First-principles data

Measurements on BaNiF4 (Cmc21) find an ordered moment of 1.96 μB (for Ni, 4.2 K, powder neutron diffraction). r2SCAN0 gives orthorhombic BaNiF4 (barium nickel fluoride) (Cmc21, No. 36) a spin moment of nickel of 1.76 μB.